Simulation summary

* ceria (CeO2) in Fm-3m, no. 225, (001) in-plane biaxial strain of +1.5%: HSEsol calculated band gap 3.4 eV [expt.: unstrained CeO2 (fluorite, Fm-3m): band gap 3.23 eV (diffuse reflectance)]
* LaIrP in P213, no. 198: PBEsol net magnetic moment 0.0 μB per atom
* ZnFeVO4 in Imma: r²SCAN+U formation energy -2.0 eV per atom
* Cs7BiTe in Amm2: r²SCAN+rVV10 volume 64 Å³ per atom
* Hg3AsSeBr in P3: r²SCAN+rVV10 net magnetic moment 0.0 μB per atom
* ZrZnGa in P4/nmm, no. 129: r2SCAN net magnetic moment 0.0 μB per atom
* CdZnS2 in P-4m2, no. 115, under an applied pressure of 1 GPa: GW (G₀W₀@PBE) calculated smallest direct gap 2.441 eV
* LuOsB4 in Cmmm, no. 65: r2SCAN volume 10 Å³ per atom
* lead selenide in Cmcm, no. 63, isolated sheet, N = 2 layers: rev-vdW-DF2 cleavage energy 0.4 J/m²
* rock-salt ZnO in Fm-3m: PBE0@PBE calculated smallest direct gap 4.481 eV [expt.: ZnO (wurtzite, P63mc): band gap 3.37 eV (bulk)]
* SbAsO4 in P21/m, no. 11: r2SCAN density-of-states mass of the electrons 2.98 mₑ, electron mass in the lightest direction 0.52 mₑ, electron mass in the heaviest direction 2.63 mₑ, electrons' distance to the next band at their edge 0.03 eV, density-of-states mass of the holes 2.52 mₑ, hole mass in the lightest direction 0.46 mₑ
* lithium hexafluorobismuthate in R-3, no. 148: HSE06 calculated band gap 5.2 eV